VAlO3 [P21/m]; r2SCAN+U and HSE06; electronic contribution to the dielectric constant 3.59; lattice contribution to the static dielectric constant 4.76; index of refraction (n) 1.89; birefringence magnitude 0.191; electronic zero-frequency reflectivity R(0) 0.095; α_el 5.97 Å³ per formula unit
FeSi-type OsSi [P213]; hybrid DFT (HSE06); electronic contribution to the dielectric constant 17.1; index of refraction (n) 4.13; birefringence magnitude 0.000; electronic zero-frequency reflectivity R(0) 0.372; α_el 5.42 Å³ per formula unit
BeZn3S4 [R3m]; DFT (r2SCAN); electronic contribution to the dielectric constant 5.30; lattice contribution to the static dielectric constant 3.06; index of refraction (n) 2.30; birefringence magnitude 0.015; electronic zero-frequency reflectivity R(0) 0.156; α_el 20.6 Å³ per formula unit
TlBr2 [Pnna]; r2SCAN and r2SCAN+rVV10; electronic contribution to the dielectric constant 4.32; lattice contribution to the static dielectric constant 6.68; index of refraction (n) 2.08; birefringence magnitude 0.059; electronic zero-frequency reflectivity R(0) 0.123; α_el 13.2 Å³ per formula unit
SnK2Se3 [P-1]; hybrid DFT (HSE06); electronic contribution to the dielectric constant 4.20; index of refraction (n) 2.05; birefringence magnitude 0.141; electronic zero-frequency reflectivity R(0) 0.119; α_el 24.0 Å³ per formula unit
Ti3Mn2O8 [C2/m]; r2SCAN+U and HSE06; electronic contribution to the dielectric constant 4.71; lattice contribution to the static dielectric constant 28.8; index of refraction (n) 2.17; birefringence magnitude 0.230; electronic zero-frequency reflectivity R(0) 0.136; α_el 19.5 Å³ per formula unit
KF [Fm-3m]; hybrid DFT (HSE06); electronic contribution to the dielectric constant 1.89; index of refraction (n) 1.37; birefringence magnitude 0.000; electronic zero-frequency reflectivity R(0) 0.025; α_el 2.05 Å³ per formula unit [observed: electronic permittivity = 1.85, refractive index = 1.362 (carobbiite, at 589 nm)]
Pb2SnO4 [P42/mbc]; hybrid DFT (HSE06); electronic contribution to the dielectric constant 4.61; index of refraction (n) 2.15; birefringence magnitude 0.018; electronic zero-frequency reflectivity R(0) 0.133; α_el 16.1 Å³ per formula unit [observed: refractive index = 2.29 (lead-tin yellow type I, at 589 nm)]
Sn2Zn2AsP3 [C2]; DFT (r2SCAN); electronic contribution to the dielectric constant 11.2; lattice contribution to the static dielectric constant 2.25; index of refraction (n) 3.34; birefringence magnitude 0.044; electronic zero-frequency reflectivity R(0) 0.291; α_el 34.3 Å³ per formula unit
scheelite-type MoSrO4 [I41/a]; DFT (r2SCAN); electronic contribution to the dielectric constant 3.46; lattice contribution to the static dielectric constant 5.77; index of refraction (n) 1.86; birefringence magnitude 0.002; electronic zero-frequency reflectivity R(0) 0.090; α_el 9.43 Å³ per formula unit [observed: refractive index = 1.94 (scheelite, single crystal)]
IrInSr2O6 [C2/m]; hybrid DFT (HSE06); electronic contribution to the dielectric constant 5.14; index of refraction (n) 2.27; birefringence magnitude 0.042; electronic zero-frequency reflectivity R(0) 0.150; α_el 18.2 Å³ per formula unit
Sc2SrBa2O6 [I4/mmm]; hybrid DFT (HSE06); electronic contribution to the dielectric constant 3.72; index of refraction (n) 1.93; birefringence magnitude 0.014; electronic zero-frequency reflectivity R(0) 0.101; α_el 19.9 Å³ per formula unit
Ba2PO4I [P21/c]; DFT (r2SCAN); electronic contribution to the dielectric constant 3.01; lattice contribution to the static dielectric constant 4.86; index of refraction (n) 1.74; birefringence magnitude 0.042; electronic zero-frequency reflectivity R(0) 0.072; α_el 17.4 Å³ per formula unit
rhombohedral NaAsF6 [R-3]; DFT (r2SCAN); electronic contribution to the dielectric constant 1.85; lattice contribution to the static dielectric constant 1.69; index of refraction (n) 1.36; birefringence magnitude 0.002; electronic zero-frequency reflectivity R(0) 0.023; α_el 5.71 Å³ per formula unit
NbEuNaKO5 [P4/nmm]; r2SCAN and HSE06; electronic contribution to the dielectric constant 3.32; lattice contribution to the static dielectric constant 9.83; index of refraction (n) 1.82; birefringence magnitude 0.064; electronic zero-frequency reflectivity R(0) 0.085; α_el 13.8 Å³ per formula unit
Rh2Ba3O9 [R-3c]; r2SCAN and HSE06; electronic contribution to the dielectric constant 5.58; lattice contribution to the static dielectric constant 11.6; index of refraction (n) 2.36; birefringence magnitude 0.203; electronic zero-frequency reflectivity R(0) 0.164; α_el 28.9 Å³ per formula unit
Zr5YO12 [P1]; hybrid DFT (HSE06); electronic contribution to the dielectric constant 4.97; index of refraction (n) 2.23; birefringence magnitude 0.267; electronic zero-frequency reflectivity R(0) 0.145; α_el 28.8 Å³ per formula unit
AgMgVO4 [Pnma]; hybrid DFT (HSE06); electronic contribution to the dielectric constant 4.01; index of refraction (n) 2.00; birefringence magnitude 0.095; electronic zero-frequency reflectivity R(0) 0.111; α_el 10.0 Å³ per formula unit
Hf2ZrNi4Bi4 [I-42m]; DFT (r2SCAN); electronic contribution to the dielectric constant 20.3; lattice contribution to the static dielectric constant 3.99; index of refraction (n) 4.51; birefringence magnitude 0.085; electronic zero-frequency reflectivity R(0) 0.406; α_el 48.2 Å³ per formula unit
NaSr3Be3B3O9F4 [R3m]; DFT (r2SCAN); electronic contribution to the dielectric constant 2.49; lattice contribution to the static dielectric constant 5.73; index of refraction (n) 1.58; birefringence magnitude 0.055; electronic zero-frequency reflectivity R(0) 0.050; α_el 21.1 Å³ per formula unit
InAgGeSe4 [I-4]; hybrid DFT (HSE06); electronic contribution to the dielectric constant 6.58; index of refraction (n) 2.56; birefringence magnitude 0.019; electronic zero-frequency reflectivity R(0) 0.193; α_el 29.7 Å³ per formula unit
sillenite Bi12SiO20; DFT (r2SCAN); electronic contribution to the dielectric constant 5.65; lattice contribution to the static dielectric constant 36.1; index of refraction (n) 2.38; birefringence magnitude 0.000; electronic zero-frequency reflectivity R(0) 0.166; α_el 75.8 Å³ per formula unit [observed: electronic permittivity = 5.7 (long-wavelength limit of the refractive index squared), refractive index = 2.54 (single crystal, at 633 nm)]
BaCuSe2O6 [P21/c]; r2SCAN and HSE06; electronic contribution to the dielectric constant 3.27; lattice contribution to the static dielectric constant 5.11; index of refraction (n) 1.81; birefringence magnitude 0.045; electronic zero-frequency reflectivity R(0) 0.083; α_el 16.1 Å³ per formula unit
rhombohedral KIO3; B3LYP; electronic contribution to the dielectric constant 2.91
Ga2SbAs [I-42d]; r2SCAN and r2SCAN+rVV10; electronic contribution to the dielectric constant 13.5; lattice contribution to the static dielectric constant 1.58; index of refraction (n) 3.67; birefringence magnitude 0.013; electronic zero-frequency reflectivity R(0) 0.327; α_el 19.5 Å³ per formula unit
ZnMgTe2 [R3m]; hybrid DFT (HSE06); electronic contribution to the dielectric constant 6.12; index of refraction (n) 2.47; birefringence magnitude 0.036; electronic zero-frequency reflectivity R(0) 0.180; α_el 18.5 Å³ per formula unit
La2SeS2 [Immm]; r2SCAN and r2SCAN+rVV10; electronic contribution to the dielectric constant 5.24; lattice contribution to the static dielectric constant 7.61; index of refraction (n) 2.29; birefringence magnitude 0.130; electronic zero-frequency reflectivity R(0) 0.154; α_el 23.0 Å³ per formula unit
CuAu-ordered AlCuS2; DFT (r2SCAN); electronic contribution to the dielectric constant 5.94; lattice contribution to the static dielectric constant 2.07; index of refraction (n) 2.44; birefringence magnitude 0.077; electronic zero-frequency reflectivity R(0) 0.175; α_el 10.9 Å³ per formula unit [observed: AlCuS2 (chalcopyrite, I-42d): refractive index = 2.4]
MnLa2O2Se2 [Cmc21]; r2SCAN and HSE06; electronic contribution to the dielectric constant 5.85; lattice contribution to the static dielectric constant 15.4; index of refraction (n) 2.42; birefringence magnitude 0.091; electronic zero-frequency reflectivity R(0) 0.172; α_el 21.5 Å³ per formula unit
NdCsTe2 [R-3m]; hybrid DFT (HSE06); electronic contribution to the dielectric constant 5.75; index of refraction (n) 2.40; birefringence magnitude 0.286; electronic zero-frequency reflectivity R(0) 0.169; α_el 24.1 Å³ per formula unit
Ag(BF4)3 [R3c]; hybrid DFT (HSE06); electronic contribution to the dielectric constant 2.89; index of refraction (n) 1.70; birefringence magnitude 0.028; electronic zero-frequency reflectivity R(0) 0.067; α_el 19.6 Å³ per formula unit
Ba2BiTaO6 [R-3]; hybrid DFT (HSE06); electronic contribution to the dielectric constant 4.82; index of refraction (n) 2.20; birefringence magnitude 0.020; electronic zero-frequency reflectivity R(0) 0.140; α_el 21.1 Å³ per formula unit